Simulation summary

crystal, symmetry, case, functional, remark, result, experiment
C9H7NO4Zn, "C2/c, monoclinic", "oxygen-site vacancy, site 8f at 0.06 0.1 0.57, in equilibrium with the phases into which the crystal would decompose", r²SCAN+rVV10 with HSE06 band edges, -, formation energy E_f of the defect with charge +2 for a Fermi level at the top of the valence band -0.66 eV; formation energy E_f of the defect with charge +1 for a Fermi level at the top of the valence band -0.08 eV; formation energy E_f of the defect with charge 0 for a Fermi level at the top of the valence band 1.93 eV; formation energy E_f of the defect with charge -1 for a Fermi level at the top of the valence band 6.10 eV, -
Rh6 Sn1 Ta1, "P4/mmm, tetragonal", -, r2SCAN, -, mean imaginary dielectric constant ε₂ due to interband transitions at wavelengths of 800 to 2500 nm 48, -
tetragonal PbClF (001) on top of tetragonal LaSF (001), -, -, r²SCAN+rVV10, -, work per unit area to separate the interface into two free surfaces 0.887 J m⁻²; minimum atom–atom distance between film and substrate 2.98 Å; interfacial dipole 0.119 eV, -
TaNi2, Fd-3m, -, HSE06, -, K_0 242 GPa, -
Ag2 S6 Sc2 Ti1, "P-31m, trigonal", -, r²SCAN + SOC, "The undoped crystal's own electrons and holes change the coefficient by 10 μV/K or more up to 10¹⁸ per cm³ at 600 K and up to 10¹⁹ at 900 K, and the second set's often at heavier doping and lower temperature too. Those values hang on the gap, and on giving electrons and holes the same relaxation time. r2SCAN usually makes a gap too narrow. HSE06 gives these bands a gap of 1.23 eV", intrinsic conductivity per unit relaxation time (σ/τ) at T = 600 K 0.017 ×10¹⁸ per Ω m s; intrinsic conductivity per unit relaxation time (σ/τ) at T = 900 K 0.30 ×10¹⁸ per Ω m s, -
Fe1 Zn1 Zr1, "Imma, orthorhombic", -, r2SCAN, -, magnetic moment 0.47 μB per atom, -
Nb5Ru6Sn, Immm, -, r2SCAN, -, 450 nm reflectance 59 %; 550 nm reflectance 59 %; 633 nm reflectance 59 %; 650 nm reflectance 59 %, -
Mo1 Ta1 V1, "P4/nmm, tetragonal", -, r2SCAN, -, real permittivity ε′ at 633 nm -0.92; ε_2 at 633 nm 27, -
Cd1 Se2 Te1 Zn2, "P3m1, trigonal", -, PBEsol, -, wavenumber of the lowest-lying optical phonon at the Brillouin zone centre (negative if imaginary) 29.37 cm^-1, -
ZnAlSn2As4, I-42m, -, r²SCAN+rVV10, -, position of the reflectivity dip 740 nm; reflectance at the local minimum of the reflection spectrum 16 %, -
Al2 Ir1, "Fm-3m, cubic", -, PBEsol, -, DOS near E_F (about ±0.2 eV) 0.422 states/eV per atom; Fermi velocity averaged over the Fermi surface 8.420 10⁵ m/s, -
O8 V2 W1, "Cm, monoclinic", vanadium interstitial, r²SCAN with HSE06 band edges, further charges may be stable, unpaired-spin count for q = +5 0.00; unpaired-spin count for q = +4 1, -
Ba6 Ga1 Mg1, "I4/mmm, tetragonal", -, r2SCAN, -, "normalized volume derivative of the magnetic moment, (V/M)(dM/dV) 0.31; bulk modulus (K) 12.2 GPa", -
Fe5 Ni1, "P4/mmm, tetragonal", -, r²SCAN + SOC, -, Ni orbital magnetic moment (spin quantization axis along c) 0.038 μB; orbital contribution to the Ni magnetic moment with spins oriented along the a axis 0.043 μB, -
Au5 Sr5 Zn2, "C2/m, monoclinic", -, r2SCAN, -, strontium 4d density of states at the Fermi energy per eV per strontium atom 0.59; gold 5d density of states at the Fermi energy per eV per gold atom 0.041; zinc 3d density of states at the Fermi energy per eV per zinc atom 0.005, -
C12H8ClN3OS, P-1, -, r²SCAN+rVV10 shifted to the HSE06 gap, -, lowest photon energy with direct absorption coefficient α_dir ≥ 1 μm⁻¹ 3.72 eV; calculated absorption onset energy minus bandgap 0.05 eV; lowest photon energy with direct absorption coefficient α_dir ≥ 10 μm⁻¹ 3.72 eV; direct contribution to the absorption coefficient at 589 nm 0.00 per μm; maximum theoretical PV efficiency for a 0.5-micrometer-thick absorber (direct absorption only) 0.5 %, -
rhombohedral alite (tricalcium silicate), -, -, r2SCAN, signs depend on the cell's orientation, second harmonic generation (SHG) coefficient d22 -0.48 pm/V; second harmonic generation (SHG) coefficient d33 0.21 pm/V; second harmonic generation (SHG) coefficient d31 -0.17 pm/V, -
Al1 C1 Zr2, "R-3m, rhombohedral", -, HSE06, -, wavenumber of the lowest-lying optical phonon at the Brillouin zone centre (negative if imaginary) 176.4 cm^-1, -
Ca2 N5 Ta1 W1, "Cmc2_1, orthorhombic", -, r2SCAN, -, Fröhlich α (electrons) 2.35; binding energy of the electron polaron 141 meV; polaron effective mass m*_p (electron) 2.8 mₑ; Fröhlich coupling constant α for holes 2.30; stabilisation energy of the hole polaron 138 meV; hole polaron effective mass 2.8 mₑ, -
Ge2 La6 P1 S3, "C2/m, monoclinic", -, r²SCAN+rVV10, -, occupation n_5d per La atom 1.9; occupation n_4f per La atom 0.2; DOS-weighted average of E − E_F over occupied La 4f states -1.97 eV; occupation n_4s per Ge atom 1.3; DOS-weighted average of E − E_F over occupied Ge 4s states -7.42 eV; occupation n_4p per Ge atom 3.0, -
Ag1 Au1 Hg2 S2, "P-1, triclinic", -, HSE06, doubtful: it includes the strain energy of another functional's geometry, ΔE_mix vs. C2/m AuHgS and C2/m AgHgS -4.995 meV atom⁻¹, -
Au6 Ti1, "C2/m, monoclinic", -, r2SCAN, -, ΔH_f -0.16 eV/atom, -
C13H11Cl2NO4, "P-1, triclinic", -, r²SCAN+rVV10, -, nearest-neighbour H–O distance 0.99 Å; nearest-neighbour H–N distance 1.05 Å; nearest-neighbour C–H distance 1.08 Å; nearest-neighbour C–O distance 1.22 Å; nearest-neighbour C–N distance 1.34 Å; nearest-neighbour spacing d(C–C) 1.36 Å, -
Ge1 Sc6 Se5, "C2/m, monoclinic", -, r2SCAN, -, absorptive part of the interband relative permittivity at 3 eV 6.5; absorptive part of the interband relative permittivity at 5 eV 7.9, -
Ac1 O7 Ta2 Tl1, "P4/mmm, tetragonal", -, r2SCAN, -, atomic volume 15.5 A^3/atom, -
B2 Os2 Pr1, "Fddd, orthorhombic", -, r2SCAN, -, mean imaginary dielectric constant ε₂ due to interband transitions at wavelengths of 800 to 2500 nm 23, -
Al1 Ca1 Li1 N2, "P-1, triclinic", -, "an estimate of Ce³⁺'s light (r²SCAN+U ΔSCF and a learned potential's force constants, scaled to measurement)", -, estimated photon energy of 5d → 4f emission from trivalent cerium 1.33 eV, -
Ag1 La2 Ni4 Sn3, "P-4m2, tetragonal", -, r2SCAN, -, absorptive part of the interband relative permittivity at 3 eV 9.0; absorptive part of the interband relative permittivity at 5 eV 7.7, -
Al1 Ba2 Si2 Sr1, "Ibam, orthorhombic", -, r2SCAN, -, mass per unit volume 3.78 g/cc, -
Ca3 Mn3 N5, "P-1, triclinic", -, HSE06, -, calculated min. direct gap 1.35 eV, -
δ-Pd2Al3, P-3m1, -, r2SCAN, -, mean vibrational wavenumber of the Pd sublattice 145 cm^-1; mean vibrational wavenumber of the Al sublattice 257 cm^-1, -
CdTe (cadmium telluride), -, silver-on-cadmium substitution, r²SCAN+rVV10 with HSE06 band edges, -, acceptor ionization energy (0/−) 0.18 eV; (0/−) charge transition level below the CBM 1.39 eV, "CdTe (F-43m): defect level above the valence band = 108 meV (for Ag, acceptor, substitutional, photoluminescence), defect level above the valence band = 107.5 meV, or 0.1075 eV (for Ag, acceptor, substitutional on Cd site, photoluminescence)"